DFT results

rock-salt strontium selenide was studied in GGA-PBEsol, where its atomic volume equals 30 A^3/atom. In the lab, it shows a volume of 30.23 Å³/atom (diffraction).
manganese(II) metaphosphate (space group I4_122, no. 98) was studied in GGA-PBE, where its atomic volume equals 30 A^3/atom. As measured, MnP2O6 (C2/c) has a volume of 12.59 Å³/atom (diffraction).